crystal	space group	theory	remark	result	lab value
LiBaGaF6	P312	HSE06	-	calculated minimum direct energy gap 8.76 eV; bandgap calculated with spin–orbit coupling (SOC) 8.66 eV	-
Zr2AtCl5	#38	HSE06	-	calculated minimum direct energy gap 0.91 eV; bandgap calculated with spin–orbit coupling (SOC) 0.82 eV; calculated direct band gap with SOC 0.89 eV	-
Na2PbNpO6	#14	HSE06	-	calculated minimum direct energy gap 2.75 eV	-
K2PbIn2O6	C2/m	HSE06	-	calculated minimum direct energy gap 3.19 eV; bandgap calculated with spin–orbit coupling (SOC) 3.13 eV; calculated direct band gap with SOC 3.18 eV	-
Ga2TiO5	#15	HSE06	-	calculated minimum direct energy gap 4.27 eV; bandgap calculated with spin–orbit coupling (SOC) 4.06 eV	-
La4Ti3O12	#2	HSE06	-	calculated minimum direct energy gap 4.98 eV; bandgap calculated with spin–orbit coupling (SOC) 4.85 eV	La4Ti3O12 (R-3): band gap 3.95 eV (powder, diffuse reflectance onset), band gap 3.9 eV (powder, diffuse reflectance)
C8H12CuN6O6	#2	HSE06	-	calculated minimum direct energy gap 3.19 eV	-
double perovskite Sr2CaUO6	-	HSE06	-	calculated minimum direct energy gap 4.17 eV	-
Rb6Au2BrCl3	#12	HSE06	-	calculated minimum direct energy gap 3.88 eV; bandgap calculated with spin–orbit coupling (SOC) 3.61 eV; calculated direct band gap with SOC 3.82 eV	-
LiPr(CO3)2	#15	HSE06	4f levels left out	calculated minimum direct energy gap 6.97 eV	-
Rb2AsCl5	#14	HSE06	-	calculated minimum direct energy gap 4.38 eV	-
Ta9Co8CuGa2Ge7	#119	HSE06	-	calculated minimum direct energy gap 0.76 eV	-
InMoO4(OH)	#2	HSE06+D3	-	calculated minimum direct energy gap 4.99 eV; bandgap calculated with spin–orbit coupling (SOC) 4.93 eV; mass per unit volume 4.15 g/cm^3; decomposition energy ΔE_d (compound minus competing phases) 0 meV atom⁻¹	-
CeFeF6	#225	r²SCAN+U	-	calculated minimum direct energy gap 2.29 eV	-
RhRuNbO6	#163	HSE06	-	calculated minimum direct energy gap 1.30 eV	-
Rb2GeBr4	Pnma	HSE06	-	calculated minimum direct energy gap 4.29 eV; bandgap calculated with spin–orbit coupling (SOC) 4.22 eV	-